rhombohedral Ti<sub>5</sub>Al<sub>2</sub>C<sub>3</sub> (0001) deposited on monoclinic HfS<sub>3</sub> (001) | r2SCAN+rVV10 | minimum atom–atom distance between film and substrate: 2.31 Å | interface dipole (ID): 0.343 eV
amorphous Hf<sub>2</sub>Si<sub>2</sub>N<sub>2</sub>O<sub>5</sub>, As atom occupying a Si site, site-averaged, E<sub>F</sub> at the VBM, relative to black As and elemental Si | r2SCAN (remark: the same calculation in HSE06 failed its lab check in oxides; a learned potential made the glass) | ΔE<sub>f</sub> (charge state +1): 3.77 eV | ΔE<sub>f</sub> (charge state 0): 5.96 eV | ΔE<sub>f</sub> (charge state -1): 6.48 eV
ZnNiO(AsO4) [Pnma] | r2SCAN+U shifted to the HSE06 gap | refractive index in the long-wavelength limit: 2.12 | high-frequency relative permittivity: 4.48 | RI at 589 nm: 2.37 | double refraction at long wavelengths: 0.273 | birefringence Δn at 589 nm: 0.431 | absorption threshold for vertical transitions at α = 1 μm⁻¹: 2.32 eV
La<sub>2</sub>CoGeO<sub>6</sub> [#14], evaluated at temperature T = 600 K | r2SCAN+U | median mean free path of heat-carrying phonons: 16 nm | median group velocity of heat-carrying phonons: 2.9 km s⁻¹ | thermal-conductivity-weighted median phonon lifetime: 5.1 ps
Nb<sub>2</sub>Mo<sub>5</sub> [#139], -1.6% uniaxial deformation along [110] | SevenNet-l3i5 (machine-learned potential) | E<sub>strain</sub>: 1.183 meV atom⁻¹ | uniaxial stress (tension positive): -1.447 GPa
MoMnP [Pnma] | r2SCAN | elastic stiffness C44: 115 GPa | elastic stiffness C55: 108 GPa | elastic stiffness C66: 156 GPa
Ca<sub>4</sub>Ni<sub>4</sub>Ga [#12] | PBEsol (remark: without LO-TO splitting) | maximum zone-center phonon frequency (no LO-TO splitting): 246 cm-1
Na<sub>3</sub>Mn<sub>2</sub>BiO<sub>6</sub> [#5], biaxial ε<sub>∥</sub> = +2.25%, (001) plane | r2SCAN | unit-cell parameter a: 5.926 Å | lattice constant b: 9.539 Å | c-axis length: 5.791 Å | ρ: 5.317 g/cm3 | mean distance to the closest neighbouring atom: 2.078 Å | shortest O nearest-neighbour distance: 1.934 Å
Zn<sub>3</sub>In<sub>2</sub>Te<sub>6</sub> [#146], evaluated at temperature T = 300 K | r2SCAN+rVV10 | cubic anharmonic force as a percentage of the harmonic force at classical thermal displacements: 20 | percentage share of four-phonon interactions in the scattering of heat-conducting phonons: 10 | tunnelling contribution as a percentage of thermal conductivity: 2
RbInMo<sub>2</sub>O<sub>8</sub> [#164] | r2SCAN | V/N: 18.8 Å^3/atom [experiment: volume 18.62 Å³/atom (diffraction)]
Na<sub>2</sub>Sm<sub>2</sub>Ti<sub>3</sub>O<sub>10</sub> [#139] | r2SCAN | VB1–VB2 splitting: 0.00 eV
Sn<sub>3</sub>PtS<sub>7</sub>Te [#160] | SevenNet-0 (machine-learned potential) | formation energy per atom: -0.32 eV atom⁻¹